{"formula": "NaHgF₂", "sg": "R-3m, #166", "xc": "SevenNet-l3i5 (machine-learned potential)", "remark": "doubtful: it relaxed to a cell whose proportions differ from the given one's by over 8%; without LO-TO splitting", "highest zone-center phonon frequency [cm⁻¹]": 327}
{"formula": "hawleyite (cadmium sulphide)", "case": "+2% uniaxial strain along [001]", "observed": "CdS (F-43m): highest zone-centre phonon = 246 cm⁻¹ (film, 4.1 nm, 100 K, in situ resonant Raman)", "xc": "PBE+D3(BJ)", "remark": "without LO-TO splitting", "highest zone-center phonon frequency [cm⁻¹]": 237}
{"formula": "Al₂GaN₃", "sg": "Immm, #71", "xc": "MACE-MPA-0 (machine-learned potential)", "remark": "without LO-TO splitting", "highest zone-center phonon frequency [cm⁻¹]": 630}
{"formula": "SrZnO2", "sg": "Pnma", "xc": "r2SCAN", "remark": "without LO-TO splitting", "highest zone-center phonon frequency [cm⁻¹]": 651}
{"formula": "GePbC₂", "sg": "P-4m2, #115", "xc": "LDA", "remark": "without LO-TO splitting", "highest zone-center phonon frequency [cm⁻¹]": 665}
{"formula": "FrLaO₂", "sg": "P3₁21, #152", "xc": "HSE06", "remark": "without LO-TO splitting", "highest zone-center phonon frequency [cm⁻¹]": 623}
{"formula": "KLiF₂", "sg": "Pbca, #61", "xc": "r²SCAN+rVV10", "remark": "without LO-TO splitting", "highest zone-center phonon frequency [cm⁻¹]": 622}
{"formula": "cubic diamond (carbon)", "case": "-0.8% biaxial strain in the (001) plane", "observed": "unstrained C (diamond, Fd-3m): highest zone-centre phonon = 1332 cm⁻¹ (single crystal, T2g, Raman)", "xc": "PBEsol", "remark": "without LO-TO splitting", "highest zone-center phonon frequency [cm⁻¹]": 1326}
{"formula": "LuAP (LuAlO₃)", "sg": "Pnma, #62", "xc": "r²SCAN+rVV10", "remark": "without LO-TO splitting", "highest zone-center phonon frequency [cm⁻¹]": 735}
{"formula": "Heusler ScPd₂In", "xc": "LDA", "remark": "without LO-TO splitting", "highest zone-center phonon frequency [cm⁻¹]": 220}
{"formula": "ZrSnO₄", "sg": "I4₁/amd, #141", "xc": "PBEsol", "remark": "without LO-TO splitting", "highest zone-center phonon frequency [cm⁻¹]": 822}
{"formula": "NiPtCu₂", "sg": "I4/mmm, #139", "xc": "MACE-MPA-0 (machine-learned potential)", "remark": "without LO-TO splitting", "highest zone-center phonon frequency [cm⁻¹]": 216}
{"formula": "hexagonal lanthanum oxysulfide", "xc": "PBEsol", "remark": "without LO-TO splitting", "highest zone-center phonon frequency [cm⁻¹]": 404}
{"formula": "rutile iridium dioxide", "observed": "highest zone-centre phonon = 752 cm⁻¹ (rutile, Raman scattering)", "xc": "PBEsol", "remark": "without LO-TO splitting", "highest zone-center phonon frequency [cm⁻¹]": 758}
{"formula": "rubidium cadmium trifluoride (RbCdF₃)", "sg": "Pm-3m, #221", "xc": "r²SCAN+rVV10", "remark": "without LO-TO splitting", "highest zone-center phonon frequency [cm⁻¹]": 438}
{"formula": "CuAu-ordered Ga₂AsP", "xc": "PET-OMAD-S (machine-learned potential)", "remark": "without LO-TO splitting", "highest zone-center phonon frequency [cm⁻¹]": 340}
{"formula": "Ga₂Ge", "sg": "I4/mcm, #140", "xc": "MACE-MPA-0 (machine-learned potential)", "remark": "without LO-TO splitting", "highest zone-center phonon frequency [cm⁻¹]": 144}
{"formula": "YNi₂P₂", "sg": "I4/mmm, #139", "xc": "PBEsol", "remark": "without LO-TO splitting", "highest zone-center phonon frequency [cm⁻¹]": 406}
{"formula": "Al₃SbAs₂", "sg": "I-4m2, #119", "xc": "vdW-DF-cx", "remark": "without LO-TO splitting", "highest zone-center phonon frequency [cm⁻¹]": 366}
{"formula": "Al₂TeS₄", "sg": "C2/m, #12", "xc": "r²SCAN+rVV10", "remark": "without LO-TO splitting", "highest zone-center phonon frequency [cm⁻¹]": 542}
{"formula": "Li₂PdGa", "sg": "F-43m, #216", "xc": "PBEsol", "remark": "without LO-TO splitting", "highest zone-center phonon frequency [cm⁻¹]": 425}
{"formula": "zinc(II) selenide (ZnSe)", "observed": "highest zone-centre phonon = 207 cm⁻¹ (zincblende, Raman scattering)", "xc": "PBEsol", "remark": "without LO-TO splitting", "highest zone-center phonon frequency [cm⁻¹]": 209}
{"formula": "InSbF₆", "sg": "R-3, #148", "xc": "r2SCAN", "remark": "without LO-TO splitting", "highest zone-center phonon frequency [cm⁻¹]": 539}
{"formula": "AuCu3-type LaPd₃", "case": "-3.6% biaxial strain in the (001) plane", "xc": "PET-OMAD-S (machine-learned potential)", "remark": "without LO-TO splitting", "highest zone-center phonon frequency [cm⁻¹]": 199}